Simulation summary

formula & symmetry & system & functional & remark & result & experimental value \\
\hline
AgIn3Sb2Se2 & P-4m2 & - & M06-SX & - & computed band gap 0.25 eV & - \\
SrBiPaO$_{2}$ & #107 & - & r²SCAN & - & hole mass (in the ab plane) 0.29 m_e; hole mass (along c) 8.6 m_e & - \\
Sr$_{4}$OBr$_{6}$ & #186 & - & r2SCAN+rVV10 & - & energy of formation -2.60 eV/atom & - \\
glaserite-type Rb$_{3}$NaRu$_{2}$O$_{8}$ & - & - & r2SCANh & - & computed band gap 2.28 eV & - \\
CsPdO$_{6}$I & #149 & - & MACE-MPA-0+D3(BJ) (machine-learned potential) & without LO-TO splitting & top optical phonon 593 cm-1 & - \\
(021)-oriented Mg$_{5}$Pd$_{6}$Si surface & #65 & a half-occupied layer of Pd termination above Mg, Pd and Mg & r²SCAN & - & work function 3.82 eV & - \\
La8OsV7O32 & P1 & - & HSE & - & density 5.36 g/cm³; energy above competing phases 50 meV/atom & - \\
hexagonal Rb$_{3}$Sb & - & O$_{Sb}$, in the growth that favours it most & r2SCAN+rVV10 with HSE06 band edges & - & formation energy with Fermi level in mid gap 0.77 eV & - \\
MgAgAl2 & Cmcm & - & r²SCAN & - & electrons per atom (filled shells, Ag 4d) 9.7; band centre from the Fermi level (filled shells, Ag 4d) -6.33 eV; electrons per atom (filled shells, Al 3p) 2.7; band centre from the Fermi level (filled shells, Al 3p) -3.40 eV & - \\
SmVO3 & Pnma & - & r2SCAN+U & without LO-TO splitting & top optical phonon 702 cm-1 & - \\
SnSi2CGe2 & Imm2 & - & GGA-PBEsol & - & volume 19.0 Å³/atom & - \\
L10 NbIr & - & - & GGA-PBEsol & - & volume 15.6 Å³/atom & volume 15.67 Å³/atom (diffraction) \\
VNiB & Cmcm & (150) surface, no spin & r²SCAN & - & surface energy 3.15 J/m2 & - \\
Ba3V4O13 & C2/c & electrons & HSE06 with spin–orbit coupling & The electrons are so heavy that they may hop rather than move in bands, which the calculation assumes & Seebeck coefficient at 600 K (doping 1e+18 per cm³) -754 μV/K; Seebeck coefficient at 600 K (doping 1e+19 per cm³) -555 μV/K; Seebeck coefficient at 600 K (doping 1e+20 per cm³) -356 μV/K; Seebeck coefficient at 600 K (doping 1e+21 per cm³) -147 μV/K & - \\
Nb$_{3}$CrMn$_{8}$ & #8 & - & r²SCAN & - & field gradient Vzz (Cr) -0.78 ×10²¹ V/m²; field gradient's asymmetry (Cr) 0.45; quadrupole coupling size (Cr) 2.83 MHz; highest NQR line (Cr) 1.46 MHz & - \\
Cs$_{2}$CoFe$_{2}$O$_{6}$ & #8 & - & HSE & - & net moment 0.00 μB/atom & - \\